Simulation summary

rutile manganese(II) fluoride by RPBE (remark: in its own antiferromagnetic order) -> net moment 0.0 μB/atom
Co$_{2}$SnTi (P4/mmm, #123), under biaxial strain of +1% in the (001) plane by mBEEF -> net moment 0.5 μB/atom; vs experiment: unstrained Co2SnTi (L2_1 Heusler, Fm-3m): saturation moment per atom 0.4925 μB (5 K, SQUID magnetometry)
CuRu (P4/mmm, #123), keeping the RuIr lattice by LDA (remark: doubtful) -> net moment 0.0 μB/atom
GeMnY (Pnma, #62) by r2SCAN -> net moment 0.0 μB/atom
Co$_{3}$PtY$_{4}$ (P4/mmm, #123) by OFR2 -> net moment 0.2 μB/atom
In$_{3}$K$_{4}$O$_{8}$Ru (R$\bar{3}$m, #166) by r2SCAN -> net moment 0.0 μB/atom
LiMnO$_{4}$V (Cmcm, #63) by r2SCAN+U -> net moment 0.0 μB/atom
Co$_{2}$GaMg$_{2}$ (Immm, #71) by PBEsol+SOC -> net moment 0.2 μB/atom
Al$_{7}$Co$_{16}$Zr$_{6}$ (Fm$\bar{3}$m, #225) by r2SCAN -> net moment 0.0 μB/atom
CaIO$_{2}$Pu (P2$_{1}$/m, #11) by r2SCAN+U -> net moment 0.0 μB/atom
Ca$_{3}$Sr$_{4}$Zn$_{2}$ (C2/m, #12) by r2SCAN -> net moment 0.1 μB/atom
Al$_{4}$FeGe$_{2}$Lu$_{2}$ (I4/mmm, #139) by r2SCAN -> net moment 0.0 μB/atom
GaO$_{12}$Pu$_{3}$Rb$_{2}$ (C2/m, #12) by r2SCAN -> net moment 0.2 μB/atom
K2CoF4 (C2/m) by r2SCAN+U -> net moment 0.0 μB/atom
FeMg$_{2}$NdO$_{6}$ (Pc, #7) by r2SCAN (remark: 4f moments left out) -> net moment 0.0 μB/atom
Sc6Co2In (Immm) by r2SCAN -> net moment 0.0 μB/atom
CrGaO$_{8}$V$_{2}$ (C2/m, #12) by rVV10 -> net moment 0.2 μB/atom
Co2NiGa (P4/mmm) by PBEsol -> net moment 0.7 μB/atom
Ti4NbCo5 (P4/mmm) by r2SCAN -> net moment 0.6 μB/atom
As$_{2}$GaLa (Pnma, #62) by HSE06 -> net moment 0.0 μB/atom
Li2WO4·H2O (P21) by r2SCAN -> net moment 0.0 μB/atom
GeO$_{2}$Y$_{2}$ (I4/mmm, #139) by r2SCAN+rVV10 -> net moment 0.0 μB/atom
Ho$_{6}$O$_{12}$Ru (R$\bar{3}$, #148) by r2SCAN (remark: 4f moments left out; the magnetic order is undecided) -> net moment 0.1 μB/atom
AcN$_{2}$ (P3$_{1}$21, #152) by r2SCAN -> net moment 0.0 μB/atom